DFT results

At the r2SCAN+rVV10 level, Sn₂K₃Br₇ [I4/mmm, tetragonal] shows an average electron effective mass of 0.26 m0. At the r²SCAN level, a (1 0 0) slab of Cr₂CoSe₄ [C2/m, monoclinic] (top layer Cr, then Se) shows a shift of the outer Cr atoms toward the vacuum, relative to the slab midplane of -2.57 angstrom. At the HSE06+SOC level, valence-band holes in ScSr₂O₃F [P4/nmm, tetragonal] shows a (PF/τ)_max (300 K) of 8.8 ×10¹⁰ W/(m K² s), a (PF/τ)_max (600 K) of 19 ×10¹⁰ W/(m K² s) and a (PF/τ)_max (900 K) of 41 ×10¹⁰ W/(m K² s). At the GGA-PBEsol level, BaRh4SO7 [Cm] (close pair) (remark: doubtful: the cells may differ in a second way, such as a distortion that only some of them made, so their differences needn't come from the stated change) shows a pair interaction energy (negative = attractive) of 0.029 eV. At the r²SCAN level, InPtSr₂ [Amm2, orthorhombic] shows a total DOS at the Fermi energy calculated with SOC of 0.64 per eV per atom. According to r²SCAN, Ga₂Ag₄Mg₃ [C2/m, monoclinic] has a wavelength of the reflectance dip of 650 nm and a dip reflectivity R_dip of 66 %. At the HSE06+D3(BJ) level, Mo₃S₂Se₄ [Cm, monoclinic] (+1.5% biaxial strain in the (001) plane) shows a calculated band gap Eg of 1.4 eV. According to r²SCAN, Mg₃S₂O₁₀H₂ [P4₃2₁2, tetragonal] has a V/N of 11 A^3/atom. Experimentally, it has a volume of 10.53 Å³/atom (293 K, diffraction). At the r²SCAN level, Al₂TaSc [P4/mmm, tetragonal] shows a real part of the dielectric constant at a wavelength of 633 nm of 1.5 and an imaginary part of the dielectric function at 633 nm of 21. At the r2SCAN with HSE06 band edges level, CaMg₂ in contact with 4H-SiC(0001̄) (remark: this method failed its lab check) shows a Schottky barrier to the conduction band of 2.43 eV and a Schottky barrier to the valence band of 0.70 eV. At the HSE level, HgMn3Cl8 [R-3m] shows a calculated band gap Eg of 3.3 eV. According to r²SCAN, the (11-21) surface of Ta4Cu3 [P6/mmm] has a surface energy of 2.5 J/m^2.